Computed values

compound; symmetry; system; experimental value; theory; average volume per atom [Å³/atom]
cubic germanium monotelluride; Fm-3m; -; volume 27.16 Å³/atom (diffraction); r²SCAN+D4; 26.1
triclinic K2Si3S7; P1; -; -; r2SCAN; 26.1
trigonal ordered Ga0.5Al0.5P; P3m1; uniaxial strain ∥ [0001]: -1%; -; PET-OMat-S (machine-learned potential); 20.8
gamma-In2S3; P-3m1; -; In2S3 (R-3c): volume 21.83 Å³/atom (diffraction); r²SCAN+rVV10; 22.7
monoclinic bismuth trioxide; C2/c; -; Bi2O3 (P-421c): volume 16.91 Å³/atom (diffraction); r²SCAN+rVV10; 16.4
orthorhombic CsAg2BS3; Pmmn; -; -; r2SCAN; 24.6
trigonal magnesium ferrite; P-3m1; -; MgFe2O4 (P4122): volume 9.98 Å³/atom (diffraction); r²SCAN+rVV10; 11.1
γ-TiAl; P4/mmm; +1.5% biaxial strain in the (001) plane; -; MEAM (force field); 16.7
cubic cesium sodium yttrium fluoride; Fm-3m; -; -; PBE; 19.5
TiCoCuAl; P4mm; -; -; r2SCAN; 12.8
cubic YP6; Pm-3m; -; -; LDA; 24.3
α-tantalum hemicarbide; -; uniaxial strain ∥ [0001]: +2%; unstrained Ta2C (P-3m1): volume 13.77 Å³/atom (293 K, diffraction); r2SCAN; 14.0
orthorhombic K2PdAs; Cmcm; -; -; r²SCAN+rVV10; 27.1
CuAu-ordered In0.5Ga0.5P; -; (001) in-plane biaxial strain of -2%; -; rSCAN; 22.3
trigonal MgNi2Sn2; P-3m1; -; -; r2SCAN; 17.2
Cs2OsO4Cl2; P-4m2; -; -; r²SCAN+rVV10; 28.4
monoclinic OsIr2PtSi4; Pm; ISPIN = 1; -; r2SCAN; 14.2
hexagonal ScRh4Be6; P-6m2; -; -; r2SCAN; 11.7
hexagonal Ti2Sn; P63/mmc; -; volume 17.81 Å³/atom (diffraction); PBE; 18.4
K3SbO4; P2/c; -; -; r2SCAN; 16.2
tetragonal copper indium oxide; P4mm; P = 8 GPa; CuInO2 (R-3m) at ambient pressure: volume 13.60 Å³/atom (diffraction); PET-OMat-S (machine-learned potential); 11.6
B2 MgAu; Pm-3m; -; volume 17.48 Å³/atom (diffraction); LDA; 16.7
GeSiC2; R3m; -; -; PBEsol; 11.5
tetragonal MnNi6Al; P4/mmm; -; -; PBEsol; 10.8
cubic Na16WMo7O32; P-43m; -; -; r2SCAN; 13.3
trigonal Tl3GaF6; P-31c; -; -; PBE; 21.4
zinc-blende GaSb; F-43m; -; -; r²SCAN+D4; 28.5
monoclinic Li2Si6O13; Cc; -; -; r²SCAN+rVV10; 13.5
trigonal Sc2InN3; P-3m1; -; -; TPSS; 11.9
cubic perovskite potassium metavanadate; -; -; KVO3 (Pbcm): volume 15.87 Å³/atom (diffraction); PBE; 11.2
Ti3O3N2; Cmcm; -; -; r2SCAN; 11.4
zinc-blende ZnS; F-43m; -; volume 20.51 Å³/atom (diffraction); PET-OMat-S+D3(BJ) (machine-learned potential); 19.5